First-principles data

Within PBEsol, monoclinic Ca2FeRu3Si2P2 in Cm, #8 is found to have a cell volume per atom of 15.6 Å³/atom.
tetragonal lutetium vanadate in P4/nbm, #125 was studied in r²SCAN, where its r²SCAN bandgap excluding SOC equals 2.49 eV. In the lab, LuVO4 (I41/amd) shows a band gap of 3.76 eV (optical absorption).